Simulation summary

HfVTe4 in P2/m; r2SCAN+rVV10; exfoliation energy 22.2 meV/Å^2; exfoliation energy 94 meV atom⁻¹; monolayer DOS at E_F 0.34 per eV per atom; monolayer WF 5.22 eV; single-layer total magnetization 1.5 μB per formula unit
monoclinic Cs₂Tl₃Sb in C2/c; r²SCAN; mean Bader charge on cesium atoms 0.71 e; mean Bader charge on thallium atoms -0.20 e; mean Bader charge on antimony atoms -0.82 e
Tl(0001)/Sc₂O₃(110); r2SCAN+rVV10; interfacial separation 2.48 Å
rhombohedral Sm₃TbO₆ in R3̄; r2SCAN shifted to the HSE06 gap; long-wavelength index of refraction 1.92; high-frequency relative permittivity 3.70; refractive index at 589 nm 1.96; long-wavelength Δn 0.003; double refraction for 589 nm light 0.004; Abbe number V_d 41
Sc3NiGa3Si2 in P31m; PBEsol+DMFT; maximum long-time d-shell magnetic moment in the paramagnetic phase 0.068 μ_B; largest instantaneous d-shell moment m_inst 0.999 μ_B
sapphire (alumina), hydrogen-zinc pair (Hᵢ–Zn_Al); HSE06; total magnetisation (charge state +2) 2 μ_B; total magnetisation (charge state +1) 1 μ_B; total magnetisation (charge state 0) 0 μ_B; total magnetisation (charge state -2) 0 μ_B
Fe3Ge in Pm-3n; r²SCAN; D(E) averaged from about 0.4 eV below to about 0.4 eV above E_F 0.428 states/eV per atom; spin polarization P close to the Fermi level -36.11 %; largest atomic spin magnetic moment 2.791 μ_B; orbital moment m_orb of the most strongly magnetic element 0.067 μ_B; vs measured: Fe3Ge (Pm-3m): ordered moment 2.2 μB (for Fe, magnetization and Mossbauer spectroscopy)
cubic ScWMn₄ in F4̄3m; r²SCAN; average Bader volume of Sc 10.4 Å^3; average Bader volume of W 22.1 Å^3; average Bader volume of Mn 14.0 Å^3
tetragonal La₂Ni₄AgSi₃ in P4̄m2; r²SCAN; average Bader volume of La 20.1 Å^3; average Bader volume of Ni 14.8 Å^3; average Bader volume of Ag 17.7 Å^3; average Bader volume of Si 16.8 Å^3
Tl(0001)/NiSi(111); r2SCAN+rVV10; reversible work per unit area to separate the interface into two free surfaces 1.47 J m-2; W_ad (capped at 2γ_metal) 0.94 J m-2; angle of contact 0 degrees; interfacial separation 1.87 Å
orthorhombic Li₄CaB₁₀O₁₆(OH)₄ in Pnc2, vacant oxygen site (Va_O), site 4c at 0.39 0.09 0.06, in the growth that favours it most; r2SCAN with HSE06 band edges (remark: further charges may be stable); E_form at the VBM (q = +2) -2.18 eV; E_form at the VBM (q = +1) 1.10 eV; E_form at the VBM (q = 0) 4.21 eV
monoclinic Ca₃HfSi₂O₉ in P2₁/c; r²SCAN; α_e 2.87; e⁻ polaron binding energy 189 meV; electron-polaron mass m_pol 1.2 m0; effective LO phonon energy ħω_LO 63 meV